First-principles data

According to r²SCAN with HSE06 band edges, Mg$_{\mathrm{In}}$ in yttrium indium oxide (Y$_3$InO$_6$) [R-3, no. 148] (site 3a at 0 0 0) has an acceptor ionization energy (0/1−) of 1.07 eV and a trap depth E$_c$ − E$_t$ (0/1−) of 4.13 eV. At the r2SCAN meta-GGA level, calcium silver antimonide (CaAgSb) [Pnma, no. 62] shows a root mean square displacement (RMSD) of Sb along the crystallographic a axis at 298 K of 0.103 Å, a u$_{rms}$(Sb) along b at 298 K of 0.096 Å and a u$_{rms}$,∥c(Sb, 298 K) of 0.104 Å. According to r2SCAN meta-GGA, TiMoZn4 [F-43m] has a C11 of 278 GPa, a C12 of 89.6 GPa and a C44 of 86.9 GPa. According to r2SCAN meta-GGA, a self-trapped electron in barium strontium oxide (Ba$_5$SrO$_6$) [C2/m, no. 12] (remark: no self-trapped carrier was found) has a self-trapping energy of 0.00 eV. At the r2SCAN meta-GGA level, ZrBeSi [P63/mmc] shows a resistivity ρ at 300 K of 15 uOhm cm. At the r²SCAN+SOC level, LaInAlSn [Pmmm] shows an average volume per atom of 26 Å³/atom. According to GGA-PBEsol, Va$_{\mathrm{Ge}}^{0}$ (next to 1 Ge and 3 Si) in GeSi [Amm2, no. 38] (under +1.5% of biaxial strain in the (10-10) plane, 32-atom cell, Ge-rich) (remark: doubtful: the cell, or its vacuum, may be too small for this result) has a defect formation energy of 2.7 eV. According to r²SCAN+SOC, the Sr-Ag-In-Sn compound Sr$_2$Ag$_3$In$_4$Sn [P-4m2, no. 115] has a N(E) within ~0.4 eV of E$_F$ of 0.387 states/eV per atom. At the r²SCAN+rVV10 level, ZrC(100)/monolayer α-In$_2$Se$_3$ (octahedral In down) shows a rigid work of separation of 0.624 J/m², a height of the monolayer above the substrate surface of 2.97 Å, a work function Φ of the contact of 4.07 eV and a vacuum level with the sheet relative to that without it of -0.301 eV. At the r²SCAN+rVV10 and r²SCAN level, BaCuLaSeTe$_2$ [Cmcm, no. 63] shows an electron–LO-phonon coupling constant α$_e$ of 1.25, a stabilisation energy of the electron polaron of 24 meV, an e⁻ polaron eff. mass of 0.67 m_0, a Fröhlich coupling constant α for holes of 1.31, a hole polaron binding energy of 25 meV and a m* (hole polaron) of 0.70 m_0. At the HSE06 hybrid DFT level, AgCu4 [I4/m] (remark: without LO-TO splitting) shows an ω$_{max}$(Γ) of 197 1/cm. According to rSCAN, barium bismuth tantalum oxide (Ba$_2$BiTaO$_6$) [Pmm2, no. 25] (-3% uniaxial strain along [010]) has a theoretical smallest direct gap of 2.700 eV. Experimentally, Ba2BiTaO6 (R-3) has a band gap of 3.2 eV (film, 40 nm, optical absorption). At the r²SCAN shifted to the HSE06 gap level, sodium europium chromium oxide (NaEuCr$_2$O$_8$) [I-4m2, no. 119] shows a refractive index at 589 nm (E ⊥ c) of 2.01 and a refractive index n in the crystallographic c direction at λ = 589 nm of 2.16. At the r2SCAN meta-GGA level, Ba7Sr5 [C2/m] shows a cohesive energy of 1.93 eV/atom and a D$_{calc}$ of 3.19 g/cm^3. At the r2SCAN meta-GGA level, scandium cobalt silicide (Sc$_{12}$Co$_6$Si) [Im-3, no. 204] shows a density of states at the Fermi level of 0.43 per eV per atom. At the r2SCAN meta-GGA level, lanthanum aluminum oxide (La$_4$Al$_2$O$_9$) [P2$_1$/c, no. 14] (at 300 K) shows a cubic-to-harmonic force ratio in percent at classical thermal displacements of 15, a Γ$_{4ph}$ as a percentage of Γ$_{total}$ for heat-carrying phonons of 11 and a percentage of lattice thermal conductivity from wave-like tunnelling of 26. At the PBEsol+D3(BJ) level, double perovskite Ba$_2$CdO$_6$W [Fm-3m, no. 225] shows a static dielectric constant ε$_0$ of 37. At the r²SCAN with hybrid band edges level, the GaN/a-Ti$_{0.7}$Sc$_{0.3}$O$_{1.13}$N$_{0.48}$ interface (remark: a learned potential made the glass) shows a valence band lineup (GaN measured from Ti$_{0.7}$Sc$_{0.3}$O$_{1.13}$N$_{0.48}$) of 0.064 eV. According to r2SCAN meta-GGA, the Fe-Ir compound Fe$_2$Ir$_3$ [R-3m, no. 166] has a ρλ product along the least favorable axis of 17.9 ×10⁻¹⁶ Ω m². According to r2SCAN meta-GGA, MgIr2Zn3 [Cmmm] has a Bader partial charge averaged over Mg sites of 1.59 e, a Bader partial charge averaged over Ir sites of -1.12 e and a Bader partial charge averaged over Zn sites of 0.21 e. At the r2SCAN meta-GGA level, yttrium indium gallium nitride (YIn$_3$GaN$_5$) [R3m, no. 160] shows a D$_{calc}$ of 6.234 g/cm^3, an average nearest-neighbour interatomic distance of 2.109 Å, an a-axis lattice constant of 3.504 Å, a cell parameter along the c axis of 43.07 Å and a mean bond length between the Y site and its 4 nearest neighbours of 2.214 Å. According to r²SCAN with spin–orbit coupling, AlSSi [R-3m, no. 166] (remark: The undoped crystal's own electrons and holes change the coefficient by 10 μV/K or more up to 10¹⁸ per cm³ at 900 K, and the second set's often at heavier doping and lower temperature too. Those values hang on the gap, and on giving electrons and holes the same relaxation time. r2SCAN usually makes a gap too narrow. HSE06 gives these bands a gap of 1.47 eV) has an intrinsic S at 600 K of 102 μV/K and an intrinsic S at 900 K of 70 μV/K. According to r2SCAN meta-GGA, As$_2$BeGe [I-42d, no. 122] has a phonon thermal conductivity κ$_{ph}$ in the direction where it is highest, from the Boltzmann equation with r2SCAN at room temperature of 46.46 W m-1 K-1 and a lattice thermal conductivity enhancement on isotopic purification at room temperature (r2SCAN) of 5.9 %. At the r²SCAN+rVV10 level, GeInS$_3$ [P-31m, no. 162] shows a main component V$_{zz}$ of the EFG tensor at In of -1.85 ×10²¹ V/m², a quadrupole asymmetry parameter for indium of 0.00, an unsigned quadrupole coupling constant (QCC) of In of 34.5 MHz, a highest nuclear quadrupole resonance frequency of indium of 5.75 MHz, a main component V$_{zz}$ of the EFG tensor at Ge of -7.58 ×10²¹ V/m² and a quadrupole asymmetry parameter for germanium of 0.00.